According to r²SCANh, MoSb14O24 [No. 1] has an electronic permittivity of 3.87, a lowest optical vibration at Γ of 26 cm⁻¹ and a highest vibration at Γ, with the longitudinal shift of 981 cm⁻¹. According to DFT (r2SCAN), NiPtF6 [R-3] (remark: doubtful) has a lattice constant a of 4.915 Å. As measured, it has a = 5.005 Å (X-ray diffraction). At the r²SCAN+U level, BaCr(AsO4)2 [C2/m] (at 300 K) shows a cubic forces at classical thermal displacements percent of harmonic of 16, a four phonon percent of heat carrying phonons scattering of 20 and a tunnelling percent of conductivity of 13. According to DFT (r2SCAN), Pd3Sn2P [Cmc21] has an interband ε2 (3 eV) of 15 and an interband ε2 (5 eV) of 7.0.